| Compound | Space group | Case | Method | Result | experimental value |
|---|---|---|---|---|---|
| monoclinic Ti<sub>3</sub>Ni<sub>2</sub>Ga<sub>4</sub> intermetallic | No. 12 | - | r2SCAN | calculated band gap 0.0 eV | - |
| rhombohedral sodium lithium cadmium chloride (NaLiCd<sub>2</sub>Cl<sub>6</sub>) | No. 146 | - | r2SCAN shifted to the HSE06 gap | E<sub>onset</sub> (direct absorption, α = 1/μm) 4.67 eV; calculated absorption onset relative to the band gap 0.19 eV; E<sub>onset</sub> (direct absorption, α = 10/μm) 5.30 eV; absorption coefficient at 589 nm from direct transitions 0.00 per μm; ideal solar conversion efficiency of a 0.5 micron thick PV cell without phonon-assisted absorption 0.0 % | - |
| orthorhombic zinc platinum oxide (ZnPt<sub>3</sub>O<sub>6</sub>) | No. 65 | n-type carriers | HSE06+SOC | Seebeck coefficient at 300 K and a carrier concentration of 1e+18 cm⁻³ -464 μV K⁻¹; Seebeck coefficient at 300 K and a carrier concentration of 1e+19 cm⁻³ -273 μV K⁻¹; Seebeck coefficient at 300 K and a carrier concentration of 1e+20 cm⁻³ -149 μV K⁻¹; Seebeck coefficient at 300 K and a carrier concentration of 1e+21 cm⁻³ -99 μV K⁻¹ | - |
| Sr2SnH8 | C2/m | - | PET-MAD-S 1.6+D3(BJ) (machine-learned potential) | lowest zone-center optical phonon frequency (negative if imaginary) 90.04 cm-1 | - |
| rhombohedral MgTi<sub>3</sub>Ru<sub>4</sub> intermetallic | No. 166 | constrained to the MgTi<sub>3</sub>Fe<sub>4</sub> lattice | r2SCAN | mean NN distance 2.604 Å; average distance from the Ru site to its 14 nearest neighbors 2.819 Å | - |
| tetragonal vanadium cobalt palladium telluride (VCoPd<sub>5</sub>Te<sub>2</sub>) | No. 107 | double counting: fixed, bands: pbesol, kelvin: 600 | PBEsol+DMFT at 600 K with a fixed double counting | DMFT magnetic-ion character of the band-edge states (lesser of the two edge values, 0 if there is no gap or a broad band defines it) 0.00 % | - |
| monoclinic Nb<sub>4</sub>Ir<sub>3</sub>Pt intermetallic | No. 10 | - | PET-MAD-S 1.6 (machine-learned potential) | atomic volume 16 Å^3/atom | - |
| orthorhombic perovskite CaVO<sub>3</sub> | - | - | HSE06 | calculated lowest direct bandgap 1.76 eV; D<sub>calc</sub> 4.31 g/cm^3; energy relative to competing phases 24 meV per atom | density 4.291 g/cm³ (perovskite type, X-ray cell volume) |
| Ag2CuAlF6 | C2/m | - | r2SCAN | number of electrons in occupied 4d states per Ag atom 9.9; centroid of the occupied Ag 4d PDOS (E<sub>VBM</sub> = 0) -1.90 eV; number of electrons in occupied 3d states per Cu atom 9.6; centroid of the occupied Cu 3d PDOS (E<sub>VBM</sub> = 0) -0.89 eV; number of electrons in occupied 3p states per Al atom 0.5; centroid of the occupied Al 3p PDOS (E<sub>VBM</sub> = 0) -5.74 eV | - |
| Rb | Im-3m | - | vdW-DF | bulk modulus 7 GPa | bulk modulus 2.46 GPa (bcc (Rb-I), powder, 300 K, x-ray diffraction) |
| monoclinic Al<sub>2</sub>Se<sub>2</sub>ClBr | No. 8 | - | BLYP+D3 | formation energy -1.4 eV per atom | - |
| D023-vanadium trialuminide | - | - | r2SCAN | calculated band gap 0.0 eV | - |
| MgPdZn | Amm2 | - | HISS | calculated band gap 0.0 eV | - |
| tetragonal MgPt<sub>2</sub>Ga intermetallic | No. 139 | neutral vacancy on the Ga sublattice, 32-atom host supercell | rMS-RPBEl | near-Fermi-level density of states (DOS, window half-width ≈ 0.4 eV) 0.221 states/eV per atom | - |
| orthorhombic gadolinium scandium sulfide (GdScS<sub>3</sub>) | No. 62 | - | r2SCAN | formation energy -2.3 eV per atom | - |
| Tl2Ta2(HP5O16)(PO4)2 | P21/m | - | r2SCAN | CBM effective mass 2.30 m₀ | - |